Computed values

Crystal  Symmetry  Case  Functional  Volume per atom [Å³ per atom]  observed
Ag₂HgSiSeS₃  Cm, No. 8  -  DFT (r2SCAN)  23.1  -
Li2V3Si3O10  C2/c  -  r²SCAN+U  10.8  -
NiIn2GeO6  P21/c  -  r²SCAN+U  10.5  -
LaWN₂  P4/mmm, No. 123  -  PET-OMat-S (machine-learned potential)  14.5  -
MnCo₃  Pm-3m, No. 221  -  DFT (PBEsol)  10.2  -
B₂NP  P-4m2, No. 115  at 6 GPa  AM05  8.4  -
tungsten dinitride  Fd-3m, No. 227  -  DFT (r2SCAN)  25.6  WN2 (R-3m): volume 13.18 Å³/atom (diffraction)
KLiGaI3  P21/m  -  r²SCAN+rVV10  37.6  -
MgBeTe₂  I-42d, No. 122  -  DFT (r2SCAN)  27.7  -
Sr2Ni3  P-3m1  -  r²SCAN+rVV10  24.6  -
RbLiPuS3  Cmcm  -  r²SCAN+rVV10  24.9  -
Ru₂SnTe  Pmn2₁, No. 31  -  r²SCAN+rVV10  18.4  -